Computed values

MACE-MPA-0 (machine-learned potential) gives Sc2PC (space group R-3m) an enthalpy of formation of -0.90 eV atom⁻¹. r²SCAN predicts that trigonal Hf<sub>2</sub>Zr<sub>2</sub>CrFeAl<sub>6</sub> (space group No. 164) has an enthalpy of formation of -0.46 eV atom⁻¹. MACE-MPA-0 (machine-learned potential) gives orthorhombic BaCaSi<sub>4</sub> (space group No. 20) a G<sub>H</sub> of 19.98 GPa, a modulus of elasticity (Hill average) of 54.05 GPa, a maximum phonon frequency at Γ (simulation cell) of 367.6 cm-1, an enthalpy of mixing ΔH<sub>mix</sub> from the P4332 end members BaSi<sub>2</sub> and CaSi<sub>2</sub> of 7.781 meV per atom, a Poisson's ratio (Hill) of 0.352 and a longitudinal sound velocity v<sub>l</sub> (polycrystalline) of 5.069 km/s. r2SCAN+SOC gives tetragonal Ca<sub>2</sub>La<sub>4</sub>PdPt<sub>5</sub> (space group No. 139) (remark: doubtful: it includes the strain energy of another functional's geometry) an enthalpy of formation of -1.00 eV atom⁻¹. r²SCAN predicts that monoclinic Ti<sub>5</sub>TaC<sub>3</sub> (space group No. 12) has an elastic shear modulus of 123 GPa and a tensile modulus of 308 GPa. r²SCAN predicts that HfRh4Si2 (space group Pnma) has a shortest Rh–Si distance of 2.31 Å and a shortest Hf–Rh distance of 2.65 Å. r2SCAN+rVV10 with HSE06 band edges gives Sn<sub>Bi</sub> in tetragonal bismuth(III) oxychloride (space group No. 129) (remark: further charges may be stable) a ZPL energy for hole capture by the -1 charge state of 2.02 eV, a structural relaxation energy after a defect of charge -1 captures a hole of 0.91 eV, a mean phonon energy ħω for hole capture at q = -1 of 37 meV, a Huang–Rhys factor S (lower bound, hole capture, q = -1) of 24.3, a classical activation barrier to radiationless hole capture at a centre of charge -1 of 0.34 eV and a peak photon energy emitted if hole capture by the -1 charge state is radiative of 1.11 eV. r2SCAN+rVV10 gives rhombohedral La<sub>8</sub>As<sub>3</sub>PS<sub>4</sub> (space group No. 166) a single-crystal elastic constant C11 of 139 GPa, a single-crystal elastic constant C12 of 42.9 GPa, a single-crystal elastic constant C13 of 58.9 GPa, a single-crystal elastic constant C33 of 115 GPa, a single-crystal elastic constant C44 of 64.2 GPa and a single-crystal elastic constant C14 of -23.5 GPa. PET-OMAD-S (machine-learned potential) predicts that tetragonal gallium monophosphide (space group No. 136) has an isotropic average of the lattice thermal conductivity tensor at room temperature of 41.40 W/m-K, an in-plane (⊥ c) lattice thermal conductivity at room temperature of 37.10 W/m-K, a κ<sub>L</sub> along the c axis at room temperature of 50.01 W/m-K and a κ<sub>l</sub>,avg (300 K, no isotope scattering) of 42.95 W/m-K. As measured, GaP (F-43m) has a thermal conductivity of 0.8 W/(cm K), a thermal conductivity of 110 W/(m K) (298 K, undoped) and a thermal conductivity of 100 W/(m K) (300 K). r²SCAN gives orthorhombic Ba<sub>5</sub>Ga<sub>6</sub> (space group No. 65) an orbital-resolved DOS at E<sub>F</sub> for Ba 5d (eV⁻¹ per Ba atom) of 0.38, an orbital-resolved DOS at E<sub>F</sub> for Ga 4s (eV⁻¹ per Ga atom) of 0.008 and an orbital-resolved DOS at E<sub>F</sub> for Ga 4p (eV⁻¹ per Ga atom) of 0.41. r2SCAN+rVV10 gives NiVTeS3 (space group P3) a crystal density of 4.90 g/cm³, an energy above the convex hull of competing phases of 99 meV per atom, a cohesive energy E<sub>c</sub> of 4.23 eV atom⁻¹ and a density of states at the Fermi energy of 0.36 per eV per atom. r2SCAN+rVV10 predicts that rhombohedral Ag<sub>4</sub>Bi<sub>3</sub>GeTe<sub>8</sub> (space group No. 166) has a mean Bader effective charge Q<sub>B</sub> of Ag of 0.22 e, a mean Bader effective charge Q<sub>B</sub> of Bi of 0.74 e, a mean Bader effective charge Q<sub>B</sub> of Ge of 0.45 e and a mean Bader effective charge Q<sub>B</sub> of Te of -0.45 e.